Simulation summary

Formula & Space group & experiment & Method & Volume [Å³ per atom] \\
\hline
wurtzite ZnSe & P63mc & volume 22.39 Å³/atom (diffraction) & DFT-PBEsol & 22.4 \\
MnNiO$_{3}$ & #221 & - & DFT-r2SCAN & 9.7 \\